Reported measurements

Measurements on C22H19NOSe (P1, 44 atoms per cell, 100 K, diffraction) yield a cell volume V of 454.1 Å³.
Measurements on Zr6Ni16Si7 (G phase, Mg6Mn23 type, Fm-3m, Z = 4) yield a cell volume V of 1509 Å³.
By experiment, one obtains for SrAl2 (Imma, Z = 4, diffraction) a cell volume V of 302.6 Å³.
Measurements on Sn (beta (white tin), I41/amd, 4 atoms per cell, 298 K, average of several determinations) yield a cell volume V of 108.2 Å³.
By experiment, one obtains for PtSb2 (pyrite type, Pa-3, 12 atoms per cell) a cell volume V of 267.1 Å³.
Measurements on TaC (Fm-3m, Z = 4) yield a cell volume V of 88.12 Å³.
Measurements on Rb3Bi (BiF3 type, Fm-3m, 16 atoms per cell, phase stable above 503 K) yield a cell volume V of 724.2 Å³.
Measurements on MnAs (NiAs type, P63/mmc, 4 atoms per cell) yield a cell volume V of 67.83 Å³.
By experiment, one obtains for U (γ, bcc, Im-3m, 2 atoms per cell, 1223 K, X-ray diffraction) a cell volume V of 44.55 Å³.
Measurements on MgH2 (α, rutile, P42/mnm, Z = 2) yield a cell volume V of 60.98 Å³.
Measurements on CaCO3 (R-3c, hexagonal axes, Z = 6, diffraction) yield a cell volume V of 365.6 Å³.
By experiment, one obtains for Th2CuP3O12 (C2/c, 72 atoms per cell, diffraction) a cell volume V of 988.1 Å³.
Measurements on Pr2O2Te (I4/mmm, Z = 2) yield a cell volume V of 211.5 Å³.
Measurements on TmMnO3 (orthorhombic perovskite, Pnma, 20 atoms per cell, powder, 300 K, Pnma setting, diffraction) yield a cell volume V of 222.2 Å³.
By experiment, one obtains for AuMnSn (F-43m, 12 atoms per cell) a cell volume V of 255 Å³.
By experiment, one obtains for PrC6N9 (Cmcm, 64 atoms per cell, diffraction) a cell volume V of 921.2 Å³.
By experiment, one obtains for EuPt4Ge12 (Im-3, 34 atoms per cell, powder, 295 K, Guinier X-ray diffraction) a cell volume V of 645.8 Å³.
By experiment, one obtains for MgF2 (rutile, P42/mnm, Z = 2) a cell volume V of 65.18 Å³.